Reported measurements

## MgGeN2 (wurtzite-derived orthorhombic, Pna21, 16 atoms per cell, powder)
Experimental results
unit cell volume: 187.6 Å³

## C8H8Cl2CoN4 (I4122, 92 atoms per cell, 293 K, diffraction)
Experimental results
unit cell volume: 1097 Å³

## EuF2 (fluorite, Fm-3m, 12 atoms per cell, nearest to 1:2 stoichiometry obtained, may contain some trifluoride)
Experimental results
unit cell volume: 199.2 Å³

## GaSb (zincblende, F-43m, 8 atoms per cell, 298 K)
Experimental results
unit cell volume: 226.5 Å³

## Mn3AsN (I4/mcm, Z = 4, 295 K)
Experimental results
unit cell volume: 279.8 Å³

## La4Ti3O12 (12R, R-3, hexagonal axes, 57 atoms per cell)
Experimental results
unit cell volume: 698.5 Å³

## Sr3Al2Sn2 (Immm, 14 atoms per cell, diffraction)
Experimental results
unit cell volume: 437 Å³

## BaAsAu (P63/mmc, Z = 2, diffraction)
Experimental results
unit cell volume: 160.8 Å³

## MoC (γ, Bh, P-6m2, 2 atoms per cell)
Experimental results
unit cell volume: 20.68 Å³

## CsSbF6 (trigonal, R-3m, hexagonal axes, Z = 3, powder X-ray diffraction)
Experimental results
unit cell volume: 446.6 Å³

## LaZn2 (Imma, 12 atoms per cell, diffraction)
Experimental results
unit cell volume: 276 Å³

## KTaO3 (cubic perovskite, Pm-3m, 5 atoms per cell)
Experimental results
unit cell volume: 63.43 Å³

## Ba3ZnTa2O9 (P-3m1, Z = 1, 300 K, powder X-ray diffraction)
Experimental results
unit cell volume: 206.3 Å³

## La21Fe8Sb7C12 (Fm-3m, 192 atoms per cell, 293 K, diffraction)
Experimental results
unit cell volume: 4419 Å³

## BaB6 (Pm-3m, Z = 1)
Experimental results
unit cell volume: 77.41 Å³

## NiS (NiAs type, P63/mmc, Z = 2, composition may deviate from nominal)
Experimental results
unit cell volume: 54.73 Å³

## NaC3O6N4H5 (P21/c, Z = 4, 150 K, diffraction)
Experimental results
unit cell volume: 782.7 Å³

## H7C6BrNCl (Pca21, 64 atoms per cell, 200 K, diffraction)
Experimental results
unit cell volume: 740.8 Å³

## KAgH24C16N4O12 (I4/m, 116 atoms per cell, 100 K, diffraction)
Experimental results
unit cell volume: 1124 Å³

## NaZn13 (Fm-3c, Z = 8)
Experimental results
unit cell volume: 1849 Å³

## ZrPd3 (P63/mmc, Z = 4, diffraction)
Experimental results
unit cell volume: 251.9 Å³

## Y2O3 (cubic, Ia-3, 80 atoms per cell)
Experimental results
unit cell volume: 1198 Å³

## KCuBi2S4 (Cmc21, Z = 4, diffraction)
Experimental results
unit cell volume: 790.7 Å³

## Gd2Ti2O7 (Fd-3m, 88 atoms per cell)
Experimental results
unit cell volume: 1052 Å³

## BaTiO3 (Amm2, 10 atoms per cell, diffraction)
Experimental results
unit cell volume: 128.5 Å³

## MgH8C2S2N2O4 (P21/c, Z = 2, diffraction)
Experimental results
unit cell volume: 487.5 Å³